Calculated properties

Task: estimate the HSE06 result for a hydrogen interstitial (H_i) in alpha-NdB3O6 (remark: 4f levels left out).
Answer: transition level above valence band (+1/-1) 3.65 eV and transition level below conduction band (+1/-1) 3.73 eV

Task: estimate the r²SCAN+rVV10 result for melt-quenched amorphous silicon strontium lanthanum oxynitride (Sr/(Si+Sr+La) = 0.19, La/(Si+Sr+La) = 0.1, N/(N+O) = 0.63) (remark: a learned potential made the glass).
Answer: Cahill-Pohl minimum thermal conductivity at 300 K 1.1 W/(m K), Cahill-Pohl minimum thermal conductivity at high temperature 1.4 W/(m K), longitudinal speed of sound 6.62 km/s and transverse speed of sound 3.68 km/s

Task: estimate the r²SCAN result for hexagonal Li2Ni12P7 (P-6, No. 174).
Answer: volume 11.6 Å³ per atom
As measured, Li2Ni12P7 (P-6) has a volume of 12.07 Å³/atom (diffraction).

Task: estimate the r²SCAN and r²SCAN+rVV10 result for tetragonal In2AlAs3 (I-4m2, No. 119) (remark: signs depend on the cell's orientation).
Answer: electrons' part of the Pockels coefficient (r51) -2.98 pm/V and electrons' part of the Pockels coefficient (r13) -2.95 pm/V